NaH in P6<sub>3</sub>/mmc was studied in PBEsol, where its volume equals 13.9 Å³/atom. Experiment gives NaH (Fm-3m) a volume of 14.53 Å³/atom (diffraction).
Within PBEsol, Mo<sub>5</sub>Ge<sub>3</sub> in I4/mcm (-0.75% uniaxial strain along [110]) is found to have a volume of 14.7 Å³/atom.
MoCo3Ni3 in P4mm was studied in r²SCAN, where its volume equals 11.2 Å³/atom.
Within r2SCAN+rVV10, NiCoMoS<sub>4</sub> in P4<sub>1</sub>22 is found to have a volume of 15.4 Å³/atom.
Within r²SCAN, BaIrAgIn<sub>2</sub> in P4/mmm is found to have a volume of 28.1 Å³/atom.
Within r²SCAN, ordered RbGaBr<sub>2.5</sub>Cl<sub>0.5</sub> in P1 is found to have a volume of 36.3 Å³/atom.
LaCuGa in P-62m was studied in PBEsol, where its volume equals 19.9 Å³/atom.
Within r²SCAN, Li<sub>3</sub>Mn<sub>2</sub>TiS<sub>6</sub> in C2/m is found to have a volume of 16.5 Å³/atom.
PuB<sub>2</sub>C in R-3m (+1.5% biaxial strain in the (10-10) plane) was studied in PET-OMat-S (machine-learned potential), where its volume equals 11.4 Å³/atom.
Within r2SCANh, Cu16CdZn7Si8S32 in Cm is found to have a volume of 18.1 Å³/atom.
Within r²SCAN, HfP<sub>2</sub>S<sub>6</sub> in Fdd2 is found to have a volume of 27.7 Å³/atom.
Within PET-OMat-S (machine-learned potential), MgZn<sub>6</sub>S<sub>6</sub>Se in R3m is found to have a volume of 21.1 Å³/atom.
Na<sub>2</sub>CrHf<sub>2</sub>Te<sub>6</sub> in C2/m was studied in r2SCAN+rVV10, where its volume equals 29.5 Å³/atom.
Within r²SCAN, EuCu(SeO3)2 in C2/c is found to have a volume of 14.8 Å³/atom.
Ba2MgAg4Sn3 in P-4m2 was studied in r²SCAN, where its volume equals 26.6 Å³/atom.
Ta<sub>2</sub>PdSi<sub>2</sub> in P4/mbm was studied in BEEF-vdW, where its volume equals 15.3 Å³/atom.
Rb<sub>2</sub>U<sub>3</sub>O<sub>8</sub>(TeO<sub>3</sub>)<sub>2</sub> in P-1 was studied in r²SCAN, where its volume equals 18.1 Å³/atom. Experimentally, it has a volume of 17.52 Å³/atom (diffraction).
Within PBEsol, Mg<sub>8</sub>Cu<sub>2</sub>AlZn in P422 (+1% uniaxial strain along [001]) is found to have a volume of 18.9 Å³/atom.
TlInS<sub>2</sub>-III was studied in r²SCAN, where its volume equals 24.2 Å³/atom. In experiments on it, the volume is 23.43 Å³/atom (diffraction).
MnIn in P6/mmm (+1% uniaxial strain along [11-20]) was studied in SevenNet-0 (machine-learned potential), where its volume equals 19.8 Å³/atom.
Within PET-OMat-S (machine-learned potential), Na<sub>2</sub>LiCoH<sub>6</sub> in Fm-3m is found to have a volume of 8.8 Å³/atom.
Within vdW-DF2, YbMn<sub>2</sub>Sb<sub>2</sub> in P-3m1 is found to have a volume of 27.5 Å³/atom. Experimentally, it has a volume of 26.35 Å³/atom (diffraction).
AgIn5S8 in C2 was studied in r2SCAN+rVV10, where its volume equals 25.2 Å³/atom.
Within HSE06, ScTa<sub>3</sub>Ag<sub>4</sub> in I4mm is found to have a volume of 18.0 Å³/atom.